Calculated properties

| crystal | space group | method | pressure dependence ∂νi/∂P of the highest-frequency vibration [cm-1/GPa] | Gruneisen parameter of the highest phonon mode | minimum of −∂ln ωi/∂ln V over modes with ωi ≥ 50 cm-1 | volumetric elastic modulus [GPa] | measured |
|---|---|---|---|---|---|---|---|
| Mn(SeO3)2 | P21/c, #14 | r2SCAN+U | 0.2 | 0.01 | -0.3 | 36 | - |
| LaGa2Al2 | I4/mmm, #139 | r2SCAN | 5.1 | 1.40 | 1.4 | 78 | - |
| byströmite (MgSb2O6) | - | r2SCAN | 6.2 | 1.44 | -4.4 | 185 | - |
| delafossite CuInO2 | - | r2SCAN | 6.2 | 1.23 | -0.1 | 133 | - |
| La3NiPd2Sn3 | P-62m, #189 | r2SCAN | 4.4 | 2.12 | 1.4 | 87 | - |
| Heusler Ru2CrGe | - | r2SCAN | 2.0 | 1.90 | 1.9 | 252 | - |
| CuPt-ordered InAs0.5P0.5 | - | r2SCAN+rVV10 | 6.1 | 1.29 | 0.8 | 65 | - |
| Mn2In2O7 | Fd-3m | r2SCAN+U | 5.6 | 1.63 | 0.36 | 219 | bulk modulus 240 GPa (powder, high-pressure X-ray diffraction) |